## Sr2Mn2BiAs3 in Imm2
r2SCAN results
density: 5.96 g/cm3
energy above the convex hull of competing phases: 18 meV atom⁻¹
cohesive energy per atom: 3.50 eV/atom

## Ga3CrTe5 in P3m1
r²SCAN+rVV10 results
ΔHf: -0.41 eV/atom

## LaFe5O12 in P-31m
r2SCAN results
cell volume per atom: 10.5 Å3/atom

## Ba2NiIrO6 in Fm-3m
r²SCAN+U results
density: 7.90 g/cm3

## Rb2AsP2 in Fmmm
r2SCAN results
density: 3.07 g/cm3
energy above the convex hull of competing phases: 14 meV atom⁻¹
cohesive energy per atom: 2.78 eV/atom

## LaLuCo4 in F-43m
a learned potential, quasi-harmonic to first order, on a structure that the potential relaxed and DFT didn't results
mean linear thermal expansivity at room temperature calculated with a machine-learned force field (MLFF): 14.2 ppm/°C
linear thermal expansivity α averaged over 300–1000 K with a machine-learned force field: 14.6 ppm/°C
mean Grüneisen constant at room temperature using a machine-learned force field: 1.65
constant-volume temperature derivative of pressure at room temperature from a machine-learned force field: 4.16 MPa/K
linear thermal expansion coefficient along the a axis at room temperature from a machine-learning potential: 14.2 ppm/°C
coefficient of thermal expansion in the b direction at room temperature calculated with a machine learning interatomic potential: 14.2 ppm/°C

## TaTiSi2 in R-3m
PBEsol results
calculated energy gap: 0.00 eV

## inverse Heusler Fe2RhGe
r2SCAN results
density: 9.39 g/cm3
energy above the convex hull of competing phases: 63 meV atom⁻¹
cohesive energy per atom: 4.88 eV/atom
density of states at the Fermi energy: 0.56 per eV per atom

## CsNaHfSe3 in Cmcm
r²SCAN+rVV10 results
ΔHf: -1.53 eV/atom

## Tl2NiSe2 in Pbam
HSE06 results
calculated energy gap: 0.54 eV

## magnesium nitride chloride (Mg2NCl) in R-3m
r2SCAN results
ΔHf: -1.35 eV/atom

## TaWN in P3m1
PET-OMat-S (machine-learned potential) results
lowest zone-centre optic mode frequency (negative when imaginary): 51.42 cm^-1

## LiPrO2 in P4/mmm
r2SCAN results
cell volume per atom: 12.5 Å3/atom

## Rb2Pt in Fm-3m
r²SCAN+rVV10 results
ΔHf: 0.04 eV/atom

## HfZrTaSe6 in P312, sheet, 2 layers
PBE+D3(BJ) results
cleavage energy Ecl: 0.52 J/m^2

## LiIrF6 in R-3
r2SCAN results
remark: the magnetic order is undecided
maximum on-site magnetic moment: 0.90 Bohr magnetons
Js: 0.00 T
min(E_non-FM) − EFM: -1 meV per magnetic atom

## ScInN2 in R3m
vdW-DF-cx results
lowest zone-centre optic mode frequency (negative when imaginary): 101.0 cm^-1

## chromium diboride (CrB2) in P63/mmc
r2SCAN results
rigidity modulus: 234.8 GPa
E: 550 GPa
experimental value: CrB2 (P6/mmm): shear modulus = 175 GPa (single crystal, 300 K, rectangular parallelepiped resonance), Young's modulus = 540 GPa

## trimolybdenum phosphide (Mo3P) in I-42m
r2SCAN results
density: 9.16 g/cm3
energy above the convex hull of competing phases: -2 meV atom⁻¹
cohesive energy per atom: 5.43 eV/atom
density of states at the Fermi energy: 0.70 per eV per atom
experimental value: density = 9.07 g/cm³ (α-V3S type, 298 K)

## wurtzite magnesium oxide in P63mc, at 6 gigapascals
PBEsol results
static relative permittivity: 6.5
experimental value: MgO (Fm-3m) at ambient pressure: static permittivity = 9.8 (bulk)

## magnesium germanium nitride (MgGeN2) in P3m1
r2SCAN results
remark: doubtful
harmonic mean of the directional hole effective masses: 0.634 m0

## Ca3MgO4 in Pm-3m
PBEsol results
calculated energy gap: 3.48 eV

## CdZn3O4 in Cm
LDA results
calculated direct band gap: 0.309 eV
experimental value: CdZn3O4 (alloy, P63mc): band gap = 2.46 eV (film, near-band-edge luminescence)

## hexagonal lanthanum oxide
r²SCAN+rVV10 results
bulk elastic modulus: 125 GPa
experimental value: bulk modulus = 113 GPa (A-type hexagonal)

## Be in P63/mmc
PET-OMAD-S (machine-learned potential) results
cell volume per atom: 7.8 Å3/atom
experimental value: volume = 8.11 Å³/atom (diffraction)

## TaVN in P3m1
r2SCAN results
ρ(300 K): 18.2 micro-ohm cm

## Sr2PdO3 in Immm
r²SCAN+rVV10 results
density: 6.13 g/cm3
energy above the convex hull of competing phases: -39 meV atom⁻¹
cohesive energy per atom: 5.15 eV/atom
experimental value: density = 6.06 g/cm³ (X-ray density, X-ray powder diffraction)

## Y2Ru2I in R-3m
r2SCAN results
ΔHf: -0.66 eV/atom

## W3NiB3 in Cmcm
r2SCAN results
cell volume per atom: 10.3 Å3/atom

## P2TeO7 in P1
r2SCAN results
ΔHf: -1.87 eV/atom
experimental value: P2TeO7 (phase not stated): formation enthalpy = -1925.9 kJ/mol (298 K)

## CdZn3Te4 in I-42m
HSE06 results
cell volume per atom: 30.5 Å3/atom

## antimony oxysulfide (Sb2OS2) in P21/m
HSE06 results
calculated smallest direct band-gap energy Eg,dir: 0.65 eV